Compound; Space group; System; Method; Lattice constant a [Å]; Lattice constant b [Å]; Lattice constant c [Å]; Density [g/cm³]; Mean distance to the nearest neighbour [Å]; Shortest distance from O to its first shell of neighbours [Å]; experiment
C12H8O2S; C2/c; at 1 gigapascals; HSE06+D3; 9.754; 13.57; 6.775; 1.601; 1.179; 1.434; C12H8O2S (C2/c): a = 10.043, b = 13.844, c = 7.024 Å (single crystal, 173 K, single-crystal X-ray diffraction, on the paper's own axes)